crystal; symmetry; system; lab value; functional; remark; formation energy [eV per atom]
Heusler Co2TiGa; -; with r2SCAN cell and atomic positions; formation enthalpy -217 kJ/mol (at 298 K, by direct synthesis calorimetry); RPA; from ferromagnetic hcp Co and hcp Ti; -0.42
PbSiP2; I-42d; -; -; PBEsol; -; -0.03
BaMg4Ag2Au; R-3m, rhombohedral; -; -; r2SCAN; -; -0.25
C6H6N10O10; P2_1/c, monoclinic; -; -; r2SCAN+rVV10; -; -0.15